Calculated properties

## Sc5Mg2Pt2Ag in No. 127
r²SCAN results
absorption of a small sphere in water (400 to 700 nm): 24 μm²/μm³
absorption of a small sphere in water (700 to 1350 nm): 6.6 μm²/μm³

## Y3GaC in No. 221
r²SCAN+rVV10 results
volume: 22.7 Å³/atom

## film of cubic ScNiSb (110) on tetragonal AlInAs2 (100) [zincblende (110)]
r²SCAN+rVV10 with HSE06 band edges results
valence offset (film less substrate): 1.28 eV
conduction offset (film less substrate): 0.25 eV

## FeAt2 in Ibam
r²SCAN+rVV10 results
energy above hull: 0.0 meV/atom
density: 6.91 g/cm³
formation energy with spin-orbit coupling: -0.023 eV/atom

## Ta2CoAl3 in No. 166
GGA-PBEsol results
remark: doubtful
Drude plasma energy (along c): 3.674 eV

## O3-sodium cobalt oxide in No. 166
r²SCAN+U results
remark: without LO-TO splitting
highest zone-center phonon: 614 cm-1
lab value: highest zone-centre phonon 586 cm⁻¹ (powder, Raman scattering)

## Hf2Au2In in No. 136
r²SCAN results
states at Fermi level with spin-orbit coupling: 0.38 per eV per atom

## Cd2Sn2STe3 in P4mm
GGA-PBEsol results
formation energy: -0.28 eV/atom

## ZrAs on AlGaN2(000-1)
r²SCAN results
interface energy: 0.16 J/m²

## RbLiSiAs2 in No. 12
HSE results
computed band gap: 0.60 eV

## Fe3Ir in No. 225
r²SCAN results
wavelength (dip in reflectance): 430 nm
reflectance (dip in reflectance): 47 %

## Sn2GeS2Se4 in No. 156
vdW-DF3-opt2 results
volume: 23.9 Å³/atom

## Ca2Ir2In3Al in Cm
r²SCAN results
interband ε2 (0.5 eV): 52
interband ε2 (0.75 eV): 34
interband ε2 (1 eV): 27
interband ε2 (1.25 eV): 22
interband ε2 (1.5 eV): 16
interband ε2 (2 eV): 14

## MgZnO2 in No. 129, -2% biaxial strain in the (001) plane
rSCAN results
computed band gap: 2.61 eV
lab value: Mg0.5Zn0.5O (alloy): band gap 4.5 eV (film)

## antimony telluride (Sb2Te3) in No. 109
PET-OMat-S (machine-learned potential) results
lowest optical phonon at the zone centre (negative if imaginary): -34.37 cm⁻¹

## (C4H3O2N2F)(C2H3OF3) in No. 4
r²SCAN+rVV10 results
bulk modulus: 17 GPa